- Ti$_2$Ta$_6$W intermetallic in P$\bar{3}$m1: r2SCAN density of states at the Fermi level with spin-orbit coupling 1.17 per eV per atom, spin-orbit-corrected cohesive energy E$_{coh}$ 6.87 eV/atom
- Ca$_2$SbAs$_2$ in P4/mbm: r2SCAN+rVV10 Sb quadrupolar coupling constant C$_Q$ (absolute value) 367 MHz, highest ν$_{NQR}$(Sb) 110 MHz, principal EFG component V$_{zz}$ at the As site 21.1 ×10²¹ V/m², η of the EFG at As 0.06, As quadrupolar coupling constant C$_Q$ (absolute value) 159 MHz, highest ν$_{NQR}$(As) 79.3 MHz
- AlB4P4Sb in I-4: HSE06 theoretical energy band gap 1.74 eV
- sodium lithium uranium selenide Na$_3$LiU$_2$Se$_6$ in C2/m: r2SCAN+rVV10 principal EFG component V$_{zz}$ at the Li site 0.02 ×10²¹ V/m²
- rubidium strontium uranium oxide RbSrUO$_4$ in I4mm: r2SCAN+U formation energy relative to the convex hull 60 meV atom⁻¹, ρ 6.30 g cm⁻³
- C6H14CuN2O6 in P21: r2SCAN+rVV10 bulk modulus K 21 GPa
- orthorhombic Sr$_2$Si in Pnma: r2SCAN rate of change of the band gap with pressure -34.6 meV/GPa, theoretical derivative of the band gap with respect to ln V 1.05 eV, theoretical direct-gap volume deformation potential a$_V$ 1.05 eV, K 30.5 GPa
- AgNO$_3$ in R3m, conduction electrons: HSE06+SOC maximum PF/τ at 300 K 5.7 ×10¹⁰ W/(m K² s), maximum PF/τ at 600 K 17 ×10¹⁰ W/(m K² s), maximum PF/τ at 900 K 31 ×10¹⁰ W/(m K² s)
- chromium cobalt boride Cr$_2$CoB$_2$ in Immm: r2SCAN magnetic moment per atom 0.00 Bohr magnetons per atom
- NiAs-type BaO: r2SCAN (remark: without LO-TO splitting) highest optical phonon frequency at Γ 432 cm^-1 [expt.: BaO (Fm-3m): highest zone-centre phonon 146 cm⁻¹ (infrared TO mode)]
- CrPt4Ni3 in I4/mmm: LDA formation enthalpy -0.13 eV/atom
- Cr$_4$AsP in P4/nmm, (2+2) SL: LDA (remark: not the ground state) density of states within about 0.4 eV of the Fermi energy 1.389 states/eV per atom, spin polarization near E$_F$ 28.64 %, maximum local spin moment 1.688 μ_B, E$_{MAE}$ (easy axis > 0) -0.003 meV atom⁻¹, K$_u$ -0.032 MJ/m³, orbital contribution to the magnetic moment of the most magnetic element 0.001 μ_B
- cesium sodium gadolinium fluoride Cs$_2$NaGdF$_6$ in Fm$\bar{3}$m: r2SCAN+SOC orbital moment of Gd for a-axis magnetisation 0.012 μ_B
- C$_{12}$H$_{16}$N$_2$O$_4$Se in C2: r2SCAN r2SCAN band gap without spin-orbit coupling 4.29 eV
- Rb2Sn2Ge2O7 in P-3m1: r2SCAN principal EFG component V$_{zz}$ at the Ge site 7.21 ×10²¹ V/m², η of the EFG at Ge 0.00, Ge quadrupolar coupling constant C$_Q$ (absolute value) 34.2 MHz, highest ν$_{NQR}$(Ge) 5.70 MHz
- Ni4Ge3Si in Pm: r2SCAN elastic constant C$_{11}$ 243 GPa, elastic constant C$_{12}$ 154 GPa, elastic constant C$_{13}$ 105 GPa, elastic constant C$_{22}$ 204 GPa, elastic constant C$_{23}$ 121 GPa, elastic constant C$_{33}$ 208 GPa